{"compound": "Cs2TlMoF6", "space_group": "Fm-3m", "method": "r²SCAN+U", "site moments (Mo) [μB]": 1.74, "site moments (F) [μB]": 0.03}
{"compound": "Ni3Fe", "space_group": "Pmmm, No. 47", "method": "r²SCAN", "site moments (Fe) [μB]": 3.05, "experiment": "Ni3Fe (Pm-3m): ordered moment 2.75 μB (for Fe, neutron diffraction)"}
{"compound": "UCrNa2S4", "space_group": "P2/m, No. 10", "method": "r²SCAN", "site moments (Cr) [μB]": 3.42, "site moments (U) [μB]": 2.05}
{"compound": "Pt12Pd3Ru", "space_group": "P4/mmm, No. 123", "method": "r²SCAN", "site moments (Ru) [μB]": 1.75}
{"compound": "TcRbH2Br8", "space_group": "C2/m, No. 12", "method": "r²SCAN+rVV10", "site moments (Tc) [μB]": 1.83}
{"compound": "MnNiTe4", "space_group": "P2/m, No. 10", "method": "r²SCAN+rVV10", "site moments (Ni) [μB]": 0.23, "site moments (Mn) [μB]": 3.64}
{"compound": "UCs2F6", "space_group": "Immm, No. 71", "method": "r²SCAN+U", "site moments (U) [μB]": 1.68}
{"compound": "K3AmP2O8", "space_group": "P21/m, No. 11", "method": "r²SCAN", "site moments (Am) [μB]": 5.44}
{"compound": "ordered Y3In0.75Al0.25", "space_group": "P4/mmm, No. 123", "method": "r²SCAN", "site moments (Al) [μB]": -0.07}
{"compound": "AgCa5Cl12", "space_group": "C2/m, No. 12", "method": "r²SCAN+rVV10", "site moments (Ag) [μB]": 0.40}
{"compound": "Pt2NiFe", "space_group": "P4/mmm, No. 123", "method": "r²SCAN", "site moments (Fe) [μB]": 3.48, "site moments (Ni) [μB]": 0.98, "site moments (Pt) [μB]": 0.44}
{"compound": "IrLiKBr6", "space_group": "P-31c, No. 163", "method": "r²SCAN+rVV10", "site moments (Ir) [μB]": 0.50, "site moments (Br) [μB]": 0.05}